DFT results

Q: What does PET-OMat-S (machine-learned potential) give for AlLiTe2 in R-3m?
A: The volume is 24.8 Å³/atom.

Task: estimate the DFT (LDA) result for SnGeSe2 in R-3m.
Answer: volume 24.1 Å³/atom

Task: estimate the r2SCAN+D4 result for GeS in P4/nmm.
Answer: volume 21.6 Å³/atom
In experiments on GeS (Pnma), the volume is 20.54 Å³/atom (diffraction).

Task: estimate the DFT-HSE06 result for Th2N2Te in I4/mmm.
Answer: volume 21.9 Å³/atom
In the lab, it shows a volume of 21.81 Å³/atom (diffraction).

Q: What does DFT-r2SCAN give for Cs3LiPb4 in P-4m2?
A: The volume is 47.5 Å³/atom.

Q: What does DFT-r2SCAN give for NaCd2Bi2 in P-3m1?
A: The volume is 31.0 Å³/atom.

Task: estimate the DFT-PBE result for AuCaIn in Pnma.
Answer: volume 24.6 Å³/atom
Measurements on it find a volume of 23.72 Å³/atom (diffraction).

Q: What does DFT-r2SCAN give for HgPdS4V2 in C2/m?
A: The volume is 18.7 Å³/atom.

Task: estimate the r2SCAN+U result for F12Mn2V3 in C2.
Answer: volume 12.6 Å³/atom

Task: estimate the DFT-r2SCAN result for beta-ErH2 in Fm-3m.
Answer: volume 11.0 Å³/atom
Measurements on it find a volume of 11.20 Å³/atom (diffraction).

Task: estimate the DFT-PBEsol result for Os in P63/mmc (-1.6% biaxial strain in the (0001) plane).
Answer: volume 13.5 Å³/atom
In the lab, unstrained Os (P63/mmc) shows a volume of 13.99 Å³/atom (diffraction).

Task: estimate the DFT-r2SCAN result for Na4PbS4 in P-421c.
Answer: volume 24.2 Å³/atom

Q: What does rigid-ion Morse (force field) give for tetragonal rutile O2Sn ((001) in-plane biaxial strain of +0.75%)?
A: The volume is 12.1 Å³/atom.
Experimentally, unstrained O2Sn (P42/mnm) has a volume of 11.92 Å³/atom (diffraction).

Q: What does r2SCAN+rVV10 give for GeMn2Te3 in R-3m?
A: The volume is 24.9 Å³/atom.

Q: What does DFT-r2SCAN give for LuOs2Si2 in I4/mmm?
A: The volume is 16.3 Å³/atom.

Task: estimate the DFT-r2SCAN result for Br6CuRb2Sc in Fm-3m.
Answer: volume 30.0 Å³/atom

Task: estimate the DFT-PBE result for YCu2BeSi in I4mm.
Answer: volume 15.0 Å³/atom

Task: estimate the SevenNet-l3i5 (machine-learned potential) result for IrPtW2 in Pmm2.
Answer: volume 15.4 Å³/atom

Q: What does DFT-PBEsol give for ordered Zr0.8Ti0.2N in R-3m?
A: The volume is 11.3 Å³/atom.

Q: What does PET-OMAD-S (machine-learned potential) give for half-Heusler AsLiZn in F-43m?
A: The volume is 16.9 Å³/atom.

Q: What does HSE06+D3 give for S2SbTeTl3 in P212121?
A: The volume is 28.6 Å³/atom.

Q: What does SevenNet-0 (machine-learned potential) give for 1T-PdTe2 ((0001) in-plane biaxial strain of -0.8%)?
A: The volume is 25.5 Å³/atom.
Experiment gives unstrained PdTe2 (P-3m1) a volume of 23.90 Å³/atom (113 K, diffraction).

Q: What does r2SCAN+rVV10 give for Ba2NO3Ta in I4mm?
A: The volume is 16.2 Å³/atom.

Task: estimate the WC result for 2H delafossite CuInO2.
Answer: volume 13.9 Å³/atom
As measured, CuInO2 (R-3m) has a volume of 13.60 Å³/atom (diffraction).

Q: What does DFT-PBE give for Li2Rb2S4Si in C222?
A: The volume is 25.8 Å³/atom.

Q: What does DFT-PBE give for Li10Be2O7 in P-1?
A: The volume is 8.4 Å³/atom.

Q: What does DFT-r2SCAN give for F5K9P4V2 in I4mm?
A: The volume is 25.6 Å³/atom.

Task: estimate the DFT-PBE result for rock-salt ScN in Fm-3m.
Answer: volume 11.4 Å³/atom
Experimentally, ScN (Fm-3m) has a volume of 10.94 Å³/atom (diffraction).

Task: estimate the DFT-PBE result for V2B in I4/m (no spin).
Answer: volume 10.6 Å³/atom

Q: What does DFT-r2SCAN give for CuTe2Zr in Pm?
A: The volume is 25.6 Å³/atom.

Q: What does Stillinger-Weber (force field) give for zinc-blende CdS in F-43m ((001) in-plane biaxial strain of -1.2%)?
A: The volume is 24.4 Å³/atom.
Experiment gives unstrained CdS (F-43m) a volume of 24.81 Å³/atom (diffraction).

Q: What does DFT-PBEsol give for antifluorite Mg2Sn in Fm-3m ((001) in-plane biaxial strain of -1.5%)?
A: The volume is 25.1 Å³/atom.
When unstrained Mg2Sn (Fm-3m) is measured, the volume is 25.80 Å³/atom (diffraction).